Computed values

formula; symmetry; system; measured; functional; remark; computed E_gap [eV]
SrCuPF; P4/mmm; -; -; r2SCAN+rVV10; -; 0.00
Mg2AuGaSe4; #121; pressure: 4 GPa; -; AM05; -; 1.15
In3Al2P2As3; #160; +1% biaxial strain in (0001), no Poisson relaxation; -; DFT (LDA); -; 0.23
Ba3ScRuO6; #167; -; -; DFT-HSE06; -; 1.82
Mg4TiN4; #2; -; -; DFT-HSE06; -; 2.78
silicon monoselenide; #51; -; -; r2SCAN+rVV10; -; 0.21
V1.25Fe0.75O3; R-3c; random alloy; -; DFT-HSE06; -; 1.95
MoPd7; #139; -; -; OFR2; -; 0.00
TlBH4; F-43m; -; -; DFT-HSE06; -; 4.89
rock-salt strontium telluride; -; r2SCAN+rVV10 optimized structure; smallest direct gap 3.6 eV (optical spectroscopy); QSGW; -; 3.68
LiZr2N3; #63; -; -; DFT-HSE06; -; 1.35
InGaAl4Te6; #8; -; -; HSE06+D3(BJ); -; 1.72
NbSn3S2Se6; #156; -; -; PBEsol+DMFT; -; 0.00
Si3GeC2; Cmc21; +1% uniaxial strain along [100], other dimensions held; -; SCAN+rVV10; -; 1.26
Sr3Pd4Si4; Immm; -; -; DFT-r2SCAN; -; 0.00
pseudowollastonite-type strontium metasilicate; -; -; -; DD-RSH-CAM with spin-orbit coupling; -; 8.92
In2GaAsSb2; #119; (100) surface, 8.8 Å thin film; -; r2SCAN+D3(BJ); -; 0.83
Pb4GeS5; #79; -; -; DFT-HSE06; -; 0.98
ScGeSbTe4; Pnma; -; -; DFT-HSE06; -; 0.69
Nd3Si2O8Cl; #15; -; -; DFT-r2SCAN; 4f levels left out; 5.82
La2YBi3; Immm; -; -; DFT-HSE06; -; 0.00
SrV2O4; #14; -; -; r2SCAN+U; -; 1.37
YCr2GeSi; I4mm; -; -; DFT-HSE06; not the ground state; 0.00
TaPdSe5; #63; -; -; DFT-HSE06; -; 0.00
Rb4LiNp3O12; Im-3m; -; -; DFT-HSE06; -; 2.92
As2S1.875Se1.125; #14; configurationally random alloy; -; DFT-HSE06; -; 2.37
KNaSnSi3As6; C2/c; -; -; DFT-HSE06; -; 1.40
Ca2Si9B36C; Cm; -; -; DFT-HSE06; -; 0.00
Cs2CuMnS4; #70; -; -; DFT-HSE06; -; 0.83
AgAuZnSiS4; #82; -; -; DFT-r2SCAN; -; 1.26
SrPdSn3; #107; -; -; HSE12; -; 0.00
CrRu2; #12; -; -; DFT-r2SCAN; -; 0.00